Computed values

TaO(PO4) (tantalum oxyphosphate) (Pnma) by r2SCAN meta-GGA -> volume per atom 14.6 Å3/atom; vs measured: TaO(PO4) (P21/c): volume = 14.08 Å³/atom (diffraction)